Calculated properties

DFT-r2SCAN gives RuAlBi2O6 (No. 146) (2:2 superlattice) a volume of 12 Å³/atom.
DFT-PBEsol gives AlSc2N3 (No. 164) a volume of 10 Å³/atom.
Experiment gives K2S2O7 (C2/c) a volume of 14.95 Å³/atom (diffraction). DFT-PBE gives potassium pyrosulfate (No. 1) a volume of 18 Å³/atom.
Experimentally, Cd2SrGe2 (I4/mmm) has a volume of 24.18 Å³/atom (diffraction). DFT-PBEsol predicts that Cd2SrGe2 (No. 139) has a volume of 23 Å³/atom.
DFT-r2SCAN gives BeCuLi4Ge2 (No. 187) a volume of 15 Å³/atom.
Experiment gives ZnTe (F-43m) at ambient pressure a volume of 28.08 Å³/atom (diffraction). PET-OMAD-S (machine-learned potential) predicts that cubic zinc telluride (at 4.5 gigapascals) has a volume of 26 Å³/atom.
DFT-r2SCAN predicts that cesium lithium tungstate (No. 173) (nonmagnetic calculation) has a volume of 20 Å³/atom.
Experimentally, CsCl (Fm-3m) has a volume of 43.24 Å³/atom (diffraction). PBEsol+D3(BJ) gives rock-salt CsCl (Fm-3m) a volume of 38 Å³/atom.
Measurements on Li2WO4 (C2/c) find a volume of 10.36 Å³/atom (diffraction). DFT-PBE gives Li2WO4-IV (C2/c) a volume of 10 Å³/atom.
DFT-r2SCAN gives calcium ferrite (No. 166) a volume of 12 Å³/atom.
DFT-r2SCAN gives HfZrO4 (P-4m2) a volume of 11 Å³/atom.
r2SCAN+rVV10 predicts that Sn2Pd3P2 (No. 166) has a volume of 18 Å³/atom.
In the lab, TlTe (I4/mcm) shows a volume of 32.37 Å³/atom (diffraction). DFT-r2SCAN predicts that thallium monotelluride (No. 225) has a volume of 33 Å³/atom.
Experimentally, U4Ru7As6 (Im-3m) has a volume of 16.85 Å³/atom (diffraction). DFT-r2SCAN predicts that U4Ru7As6 (Im-3m) has a volume of 17 Å³/atom.
r2SCAN+rVV10 predicts that OsOF3 (No. 87) has a volume of 12 Å³/atom.
Measurements on HfW2 (Fd-3m) find a volume of 18.16 Å³/atom (diffraction). DFT-PBEsol gives C15 HfW2 (Fd-3m) a volume of 18 Å³/atom.
DFT-PBE predicts that Mn2MoB4 (No. 71) has a volume of 9 Å³/atom.
Experimentally, YVO4 (I41/amd) has a volume of 13.28 Å³/atom (diffraction). DFT-r2SCAN predicts that scheelite-type yttrium orthovanadate has a volume of 12 Å³/atom.
DFT-PBE predicts that ordered ZnS0.5Se0.5 (No. 26) has a volume of 22 Å³/atom.
r2SCAN+rVV10 predicts that lanthanum diantimonide (No. 64) has a volume of 31 Å³/atom.
HSEsol predicts that Li2BaSiSe4 (Ama2) has a volume of 25 Å³/atom.
As measured, Ca2MgWO6 (P21/c) has a volume of 11.60 Å³/atom (293 K, diffraction). vdW-DF2 predicts that Ca2MgWO6 (Fm-3m) has a volume of 13 Å³/atom.
rev-vdW-DF2 predicts that CdLa2H2 (No. 139) has a volume of 21 Å³/atom.
DFT-r2SCAN predicts that InRbCs2F6 (No. 225) has a volume of 21 Å³/atom.